AuBrF6 (P21) | r²SCAN+rVV10 | calculated minimum direct band gap 2.42 eV | calculated E$_{g}$ (with SOC) 2.38 eV
GaNaFr$_{2}$Cl$_{6}$ (Fm-3m) | hybrid DFT (HSE06) | calculated minimum direct band gap 4.23 eV | calculated E$_{g}$ (with SOC) 4.20 eV | calculated smallest same-k valence-to-conduction gap with SOC 4.20 eV
LiSbSiO$_{5}$ (C2/c) | hybrid DFT (HSE06) | calculated minimum direct band gap 5.03 eV | calculated E$_{g}$ (with SOC) 4.83 eV | calculated smallest same-k valence-to-conduction gap with SOC 5.03 eV
NaInTe2 (I-42d) | hybrid DFT (HSE06) | calculated minimum direct band gap 2.12 eV
Cd2Nb2O7 (Fd-3m) | hybrid DFT (HSE06) | calculated minimum direct band gap 4.01 eV | calculated E$_{g}$ (with SOC) 3.54 eV
CuInAl4S8 (F-43m) | hybrid DFT (HSE06) | calculated minimum direct band gap 1.86 eV
MnNaIBr$_{2}$ (P2$_{1}$/m) | r²SCAN+U+rVV10 | calculated minimum direct band gap 3.77 eV | calculated E$_{g}$ (with SOC) 3.22 eV
WCrF$_{6}$ (R-3) | r²SCAN+U | calculated minimum direct band gap 3.39 eV | calculated E$_{g}$ (with SOC) 2.22 eV
ordered Na$_{0.5}$Li$_{0.5}$LaS$_{2}$ (Imma) | hybrid DFT (HSE06) | calculated minimum direct band gap 3.16 eV | calculated E$_{g}$ (with SOC) 3.13 eV
RaThN2 (P63/mmc) | hybrid DFT (HSE06) | calculated minimum direct band gap 1.40 eV | calculated E$_{g}$ (with SOC) 1.13 eV | calculated smallest same-k valence-to-conduction gap with SOC 1.13 eV
Mo$_{5}$Bi$_{14}$O$_{36}$ (C2) | hybrid DFT (HSE06) | calculated minimum direct band gap 3.54 eV
Rb3Ca2F7 (I4/mmm) | hybrid DFT (HSE06) | calculated minimum direct band gap 8.29 eV | calculated E$_{g}$ (with SOC) 8.20 eV
InAsSe (Pnma) | GW (G₀W₀@r²SCAN) | calculated minimum direct band gap 1.46 eV | VBM quasiparticle weight Z 0.76 | quasi-particle pole strength at the conduction band bottom 0.78 | calculated E$_{g}$ (with SOC) 1.43 eV | calculated smallest same-k valence-to-conduction gap with SOC 1.45 eV
Cs2KYCl6 (P21/c) | r²SCAN+rVV10 | calculated minimum direct band gap 5.84 eV
V$_{2}$TaCeO$_{6}$ (R3) | hybrid DFT (HSE06) | calculated minimum direct band gap 2.84 eV
KLiSO$_{4}$ (lithium potassium sulfate) (Pna2$_{1}$) | hybrid DFT (HSE06) | calculated minimum direct band gap 7.35 eV
cubic SrF2 (Fm-3m), on the r2SCAN structure | G₀W₀@r²SCAN | calculated minimum direct band gap 11.10 eV
Fe$_{2}$RaS$_{4}$ (I4/m) | DFT (r2SCAN) | calculated minimum direct band gap 1.57 eV | calculated E$_{g}$ (with SOC) 1.28 eV
PrLaTl$_{2}$S$_{4}$ (P2/m) | hybrid DFT (HSE06) (remark: 4f levels left out) | calculated minimum direct band gap 2.47 eV | calculated E$_{g}$ (with SOC) 2.32 eV | calculated smallest same-k valence-to-conduction gap with SOC 2.48 eV
Ra(OH)$_{2}$·H$_{2}$O (P2$_{1}$/m) | hybrid DFT (HSE06) | calculated minimum direct band gap 5.64 eV | calculated E$_{g}$ (with SOC) 5.58 eV | calculated smallest same-k valence-to-conduction gap with SOC 5.59 eV
HfInCuTe$_{2}$S (Cmcm) | hybrid DFT (HSE06) | calculated minimum direct band gap 0.63 eV | calculated E$_{g}$ (with SOC) 0.49 eV | calculated smallest same-k valence-to-conduction gap with SOC 0.49 eV
In$_{2}$Sc$_{2}$Rb$_{2}$O$_{7}$ (P-31m) | DFT (r2SCAN) | calculated minimum direct band gap 3.23 eV
PmLiS$_{2}$ (R-3m) | hybrid DFT (HSE06) (remark: 4f levels left out) | calculated minimum direct band gap 3.58 eV
Sr$_{2}$CeO$_{4}$ (distrontium cerate) (Pbam) | hybrid DFT (HSE06) | calculated minimum direct band gap 4.28 eV
zinc-blende indium arsenide | hybrid DFT (HSE06) | calculated minimum direct band gap 0.43 eV | calculated E$_{g}$ (with SOC) 0.30 eV [experiment: band gap = 0.35 eV (zincblende, 298 K, direct), band gap = 0.36 eV (zinc blende)]
Tl2PtCl6 (Fm-3m) | GW (G₀W₀@r²SCAN) | calculated minimum direct band gap 3.67 eV | VBM quasiparticle weight Z 0.78 | quasi-particle pole strength at the conduction band bottom 0.78 | calculated E$_{g}$ (with SOC) 3.49 eV | calculated smallest same-k valence-to-conduction gap with SOC 3.61 eV
CuLi$_{4}$I$_{5}$ (R3m) | hybrid DFT (HSE06) | calculated minimum direct band gap 3.50 eV | calculated E$_{g}$ (with SOC) 3.32 eV | calculated smallest same-k valence-to-conduction gap with SOC 3.32 eV
RaAs$_{2}$F$_{12}$ (P1) | hybrid DFT (HSE06) | calculated minimum direct band gap 8.04 eV | calculated E$_{g}$ (with SOC) 8.01 eV | calculated smallest same-k valence-to-conduction gap with SOC 8.03 eV
GaBa$_{2}$Se$_{4}$ (P2$_{1}$/c) | hybrid DFT (HSE06) | calculated minimum direct band gap 1.91 eV | calculated E$_{g}$ (with SOC) 1.89 eV [experiment: band gap = 1.63 eV (UV/vis/NIR diffuse reflectance)]
Ba(BF4)F (Pmn21) | hybrid DFT (HSE06) | calculated minimum direct band gap 10.04 eV | calculated E$_{g}$ (with SOC) 10.00 eV
Pu$_{3}$UTl$_{3}$Te$_{8}$ (R-3m) | hybrid DFT (HSE06) | calculated minimum direct band gap 1.24 eV
Cd$_{2}$PbRb$_{2}$Se$_{4}$ (C2/m) | hybrid DFT (HSE06) | calculated minimum direct band gap 2.61 eV | calculated E$_{g}$ (with SOC) 1.98 eV | calculated smallest same-k valence-to-conduction gap with SOC 2.28 eV